| compound | symmetry | case | measured | method | average volume per atom [Å3/atom] |
|---|---|---|---|---|---|
| triclinic C22H26Cd2N8O18 | P-1 | - | - | r2SCAN+rVV10 | 9.8 |
| PbAlO(BO3) | Pnma | - | volume = 11.33 Å³/atom (diffraction) | revPBE | 12.5 |
| TiSi2-type RuAl2 | - | +3.6% uniaxial strain along [010] | - | PET-OMat-S+D3(BJ) (machine-learned potential) | 13.9 |
| VCo3 | P63/mmc | -3% biaxial strain in the (0001) plane | unstrained VCo3 (P6/mmm): volume = 11.21 Å³/atom (diffraction) | MEAM (force field) | 10.8 |
| orthorhombic GdVO3 | - | - | - | r2SCAN+U | 11.5 |
| monoclinic YCrNbO6 | Pc | - | - | r2SCAN+U | 11.5 |
| monoclinic SrCa2CdBr8 | P2/m | - | - | r2SCAN+rVV10 | 32.3 |
| orthorhombic In2WO5(O2) | Pna21 | - | - | r2SCAN+rVV10 | 11.2 |
| MgBe2Se3 | Cmc21 | - | - | r2SCAN+rVV10 | 19.7 |
| K2AcPuSe4 | P2/m | - | - | r2SCAN+rVV10 | 32.0 |
| rhombohedral CsInBr2 | R-3m | +2.25% biaxial strain in the (0001) plane | - | DFT-PBEsol | 40.5 |
| HfCo2Pd | P4/mmm | - | - | DFT-r2SCAN | 14.0 |
| rhombohedral TaMo6 | R-3m | +2% biaxial strain in the (0001) plane | - | DFT-r2SCAN | 16.3 |
| orthorhombic Sr3In9Al2 | Immm | - | - | DFT-r2SCAN | 27.1 |
| orthorhombic HfZr2Cu4Si4 | Immm | - | - | DFT-r2SCAN | 14.7 |
| rhombohedral Rb2SnAs2O6 | R-3m | - | - | r2SCAN+rVV10 | 15.9 |
| RaZrV2O8 | P-3m1 | - | - | DFT-r2SCAN | 17.3 |
| NbMo4 | I4/m | - | - | SG4 | 15.7 |
| Hf2VMo2 | R-3m | - | - | HISS | 17.5 |
| HgGeSe | P3m1 | - | - | DFT-PBEsol | 23.6 |
| tetragonal TiNbCN | P4mm | - | - | DFT-r2SCAN | 10.5 |
| orthorhombic CaLaNi2Si4 | Amm2 | +2% biaxial strain in the (100) plane | - | DFT-r2SCAN | 17.9 |
| cubic Rb2CaNpO6 | Fm-3m | - | - | DFT-r2SCAN | 16.3 |
| rhombohedral Na2Pd3Sn2 | R-3m | - | - | DFT-r2SCAN | 19.9 |